* WYO4Br in C2/m: r²SCAN (remark: elastically unstable) elastic constant (C11) 150 GPa, elastic constant (C12) 46.6 GPa, elastic constant (C13) 65.1 GPa, elastic constant (C22) 156 GPa, elastic constant (C23) 28.8 GPa, elastic constant (C33) 130 GPa
* Th2Cs2S5 in Cmce: r2SCAN+rVV10 shifted to the HSE06 gap refractive index at 589 nm (along a) 2.35, refractive index at 589 nm (along b) 2.61, refractive index at 589 nm (along c) 2.61
* AlCu7 in I4/mmm: SevenNet-l3i5 (machine-learned potential) energy of formation -0.09 eV/atom
* LiSr2Mg2ScN4 in P21: r2SCAN+U ΔSCF, scaled to measurement estimated energy of Ce³⁺'s lowest 4f-5d absorption 1.66 eV
* BiAsTeSe2 in R3m: HSE06 + SOC undoped Seebeck coefficient (300 K) -219 μV/K, undoped Seebeck coefficient (600 K) -105 μV/K, undoped Seebeck coefficient (900 K) -66 μV/K
* LiCsN2H4S2O6 in P-1: HSE electronic permittivity 2.27, refractive index 1.51, birefringence 0.011, reflectance below the gap 0.041, electronic polarisability 14.4 Å³ per formula unit
* FeAlO5P(100) in P21/c, outermost layer Fe, subsurface O, from the bulk band edges: r2SCAN+U surface electron affinity 2.90 eV
* In3AgHf2 in P4/mmm: r²SCAN unscreened plasma energy of free electrons 4.47 eV, least unscreened plasma energy over polarisations 3.88 eV, lowest plasmon 13.28 eV, sunlight absorbed by an opaque piece 43 %, daylight through a 10 nm film 20 %, width of hyperbolic range 0.00 eV
* hexagonal CoO: r2SCAN+U and HSE06 electronic permittivity 4.28, ionic permittivity 3.83, refractive index 2.07, birefringence 0.018, reflectance below the gap 0.121, electronic polarisability 2.98 Å³ per formula unit; vs lab value: CoO (B1, Fm-3m): refractive index = 2.33 (at 589 nm); CoO (Fm-3m): electronic permittivity = 4.98 (295 K, infrared reflectivity)
* AlBa3O5 in I4/mcm: r²SCAN electrons per atom (filled shells, Ba 5p) 5.9, band centre from the Fermi level (filled shells, Ba 5p) -10.61 eV, electrons per atom (filled shells, Al 3p) 0.7, band centre from the Fermi level (filled shells, Al 3p) -2.38 eV, electrons per atom (filled shells, O 2p) 5.3, band centre from the Fermi level (filled shells, O 2p) -1.40 eV
* RhPt4 in I4/m: vdW-DF-cx density of states within about 0.2 eV of the Fermi level 1.904 states/eV per atom
* Ga2InTlF8 in P-3m1: r²SCAN nearest neighbours (Ga–F) 1.77 Å, nearest neighbours (In–F) 2.71 Å, nearest neighbours (Tl–F) 2.86 Å
* wolframite TaInO4 in P2/c, absolute temperature 600 K: r²SCAN lattice thermal conductivity (a) 6.1 W/(m K), lattice thermal conductivity (b) 4.6 W/(m K), lattice thermal conductivity (c) 7.5 W/(m K)
* WNi12Ga3 in P4/mmm: r²SCAN electrons per atom (filled shells, W 5d) 5.0, band centre from the Fermi level (filled shells, W 5d) -4.17 eV, electrons per atom (filled shells, Ni 3d) 8.8, band centre from the Fermi level (filled shells, Ni 3d) -2.14 eV, electrons per atom (filled shells, Ga 4s) 1.3, band centre from the Fermi level (filled shells, Ga 4s) -7.53 eV
* ZnCa2N2 in I4/mmm: r²SCAN mean static permittivity 14.3, mean polar phonon 57 meV, mean phonon 36 meV
* Zn3MgS4 in I-42m, S on the Zn site, defect at 4d (0, 0.5, 0.25), synthesis conditions under which it forms most readily: r2SCAN with HSE06 band edges (remark: further charges may be stable) formation energy with Fermi level at valence band top (charge +3) 1.53 eV, formation energy with Fermi level at valence band top (charge +2) 1.17 eV, formation energy with Fermi level at valence band top (charge +1) 1.50 eV, formation energy with Fermi level at valence band top (charge 0) 2.28 eV, formation energy with Fermi level at valence band top (charge -1) 4.23 eV, formation energy with Fermi level at valence band top (charge -2) 6.71 eV
* Cu2Ti3Hf in P4mm: r2SCAN+rVV10+SOC density of states within about 0.4 eV of the Fermi level 0.640 states/eV per atom
* VCrAsO6 in P42nm: r2SCAN + SOC orbital moments (spins along c, Cr) -0.026 μB, orbital moments (spins along c, V) -0.018 μB, orbital moments (spins along a, Cr) -0.025 μB, orbital moments (spins along a, V) -0.015 μB
* V3Mo3Au2 in R32, on the lattice of V3Mo3Ni2: r²SCAN lowest optical phonon at the zone centre (negative if imaginary) 104.0 cm⁻¹
* Ra2AsI(11-20) in R-3m, 7.4 Å thick layer: PET-MAD-S 1.6 (machine-learned potential) surface energy 0.53 J/m2
* C16H16O5S in P-1, N on the O site, 2i site at (0.38, 0.75, 0.55): HSE transition level above valence band (0/-1) 2.88 eV, transition level below conduction band (0/-1) 0.92 eV
* CrAsTe in P213: r²SCAN bulk modulus 77 GPa
* PtNi2Sc5 in I4/mcm: r²SCAN (remark: metallic, and in good metals electrons carry most of the heat) bulk over shear modulus 6.93, longitudinal sound speed 4.33 km/s, transverse sound speed 1.50 km/s, mean sound speed 1.71 km/s, Debye temperature 192 K, minimum lattice thermal conductivity 0.58 W/(m K)
* Ga4HgAs4Se in R3m: r2SCAN+rVV10 vibrational free energy (50 K) 30 meV/atom, vibrational free energy (100 K) 25 meV/atom, vibrational free energy (200 K) 3 meV/atom, vibrational free energy (298 K) -30 meV/atom, vibrational free energy (600 K) -172 meV/atom, vibrational free energy (1000 K) -420 meV/atom